We ran r2SCAN+rVV10 and r2SCAN on KLaGeS₄ (P2₁, no. 4) and found that its C11 is 62.6 GPa, its C12 is 13.4 GPa, its C13 is 14.7 GPa, its C22 is 52.3 GPa, its C23 is 9.7 GPa and its C33 is 39.3 GPa.
When Pd₇Al₃ (C2/m, no. 12) is calculated with r2SCAN, the C44 is 71.4 GPa, the C55 is 51.3 GPa, the C66 is 76.3 GPa, the C15 is 12.9 GPa, the C25 is -0.5 GPa and the C35 is -13.2 GPa.
When Cu₂FeSiSe₄ (I4̄2m, no. 121) is calculated with r2SCAN, the 298 K rms displacement ⟨u_c²⟩^(1/2) of copper atoms is 0.129 Å, the u_rms of Cu perpendicular to c at 298 K is 0.126 Å, the 298 K rms displacement ⟨u_c²⟩^(1/2) of iron atoms is 0.119 Å, the u_rms of Fe perpendicular to c at 298 K is 0.104 Å, the 298 K rms displacement ⟨u_c²⟩^(1/2) of silicon atoms is 0.092 Å and the u_rms of Si perpendicular to c at 298 K is 0.091 Å.
When Ba2Ag3Au4In (P-4m2) is calculated with r2SCAN, the mean Bader effective charge QB of Ba is 1.38 e, the mean Bader effective charge QB of Ag is -0.08 e, the mean Bader effective charge QB of Au is -0.73 e and the mean Bader effective charge QB of In is 0.40 e.
We ran r2SCAN on CaSiTeO6 (P-31c) and found that its cell volume per atom is 11.8 Å^3/atom.
We ran r2SCAN on EuNiGe₃ (I4mm, no. 107) and found that its elastic shear modulus is 47.5 GPa, its modulus of elasticity is 121 GPa, its Poisson's coefficient ν is 0.28, its ρ is 7.75 g cm⁻³, its hydrostatic bulk modulus is 90.3 GPa and its universal elastic anisotropy index is 0.03. Experiment gives EuNiGe3 (I4mm) a bulk modulus of 79 GPa (high-pressure XRD).
We ran r2SCAN+rVV10 with HSE06 band edges on the In vacancy in InGeSe (R3̄m, no. 166) (Δμ at the growth limit of lowest defect ΔHf) (remark: further charges may be stable) and found that its midgap formation energy is 2.03 eV.
We ran PET-OMat-S (machine-learned potential) on the (010) surface of Sr6S5Se (C2/m) (12.7 Å film) and found that its surface energy σ is 0.82 J m⁻².